According to r²SCAN+rVV10, KSb2 (C2/m, #12) has a conduction-band density-of-states effective mass of 0.29 m₀, an effective density of states in the conduction band at 300 K of 4e+18 cm^-3, an energy of the next conduction band above the lowest one of 0.72 eV, a m_h* of 0.55 m₀, a valence band DOS mass of 2.6 m₀ and an effective DOS N_v (T = 300 K) of 1e+20 cm^-3.

At the r²SCAN+rVV10 level, K2NiAs2 (Cmcm) shows a mean Bader effective charge Q_B of K of 0.76 e, a mean Bader effective charge Q_B of Ni of -0.01 e and a mean Bader effective charge Q_B of As of -0.75 e.

At the r2SCAN level, Pt3Ga2 (P63/mmc, #194) shows a Pt 5d projected DOS at the Fermi level (states/eV per Pt atom) of 0.095, a Ga 4s projected DOS at the Fermi level (states/eV per Ga atom) of 0.028 and a Ga 4p projected DOS at the Fermi level (states/eV per Ga atom) of 0.099.

At the HSE06 level, Ag2BeCl4 (I-42m, #121) shows a calculated E_gap of 3.72 eV.

At the r2SCAN level, TiV2AuN (P4/mmm, #123) shows an atomic volume of 13.2 Å³/atom.

At the PET-OMAD-S (machine-learned potential) level, ZnSe (zinc(II) selenide) (P63/mmc, #194) shows a total energy per atom referenced to the wurtzite (B4) structure of 269.6 meV/atom.

At the HSE06 level, InNpO4 (Cmmm) shows a calculated E_gap of 3.12 eV.

According to r²SCAN+rVV10, K4Pu3SbS8 (R-3m, #166) has an EFG tensor eigenvalue V_zz for Sb of -3.97 ×10²¹ V/m², a (V_xx − V_yy)/V_zz at the Sb site of 0.00, a magnitude of the Sb quadrupole coupling constant of 52.2 MHz and a highest zero-field quadrupole resonance frequency of the Sb nuclei of 15.7 MHz.

According to r2SCAN, PrNiGa2 (Cmmm, #65) has an ω_p of 4.4 eV, an rms Fermi velocity of 0.49 ×10⁶ m/s, a logarithmic average phonon frequency ω_log of 12 meV, a root-mean-square phonon energy ħω_2 weighted by electron–phonon coupling of 14 meV, a λ⟨ω²⟩ of 130 meV² and a phonon energy ħω where cumulative λ(ω) reaches λ/2 of 12 meV.

According to r2SCAN, ordered Cd0.5Zn0.5O (P3m1, #156) has an atomic volume of 13.9 Å³/atom.

According to r²SCAN+rVV10, Rb2MnCrS4 (Fddd, #70) has a bulk modulus B_0 of 21 GPa.

At the r2SCAN level, the (10-10) surface of FeNb3S6 (P6322) (ending in FeNb2S4 over FeNb2S4) shows a work function of 4.48 eV.

According to r²SCAN with HSE06 band edges, an arsenic-on-gallium antisite (AsGa) in CuAu-ordered GaAs0.5P0.5 (P-4m2, #115) (remark: further charges may be stable) has a ZPL energy for electron capture by the +1 charge state of 1.07 eV, a reorganisation energy λ for electron capture by a centre of charge +1 of 0.20 eV, an avg. phonon energy (e⁻ capture at q = +1) of 30 meV, a Huang–Rhys factor (lower bound) for electron capture in the +1 charge state of 6.5, a classical ΔE_b for nonradiative electron capture at charge +1 of 0.97 eV and a luminescence peak if a centre of charge +1 captures an electron radiatively of 0.87 eV.

At the r²SCAN+U level, ZnMnGeO4 (Pnma) shows an average linear thermal expansion coefficient at 1000 K of 12.0 10⁻⁶/K.

According to MACE-MPA-0 (machine-learned potential), CdO (cadmium(II) oxide) (Cmc21, #36) has an atomic volume of 17.0 Å³/atom. Experiment gives CdO (Fm-3m) a volume of 12.94 Å³/atom (diffraction).

According to r2SCAN, Ce3Hf2ZrP6 (C2/m, #12) has a Ce 5d projected DOS at the Fermi level (states/eV per Ce atom) of 0.36, a Ce 4f projected DOS at the Fermi level (states/eV per Ce atom) of 1.51, a Hf 5d projected DOS at the Fermi level (states/eV per Hf atom) of 0.59, a Zr 4d projected DOS at the Fermi level (states/eV per Zr atom) of 0.81 and a P 3p projected DOS at the Fermi level (states/eV per P atom) of 0.096.